Computed values

r2SCAN0 gives SmCrO<sub>3</sub> (No. 62) a T<sub>Debye</sub> of 575 K.
Experiment gives YTe3 (Cmcm) a Debye temperature of 183.8 K (single crystal, calorimetric, relaxation calorimetry). r2SCANh gives YTe<sub>3</sub> (No. 63) a T<sub>Debye</sub> of 190 K.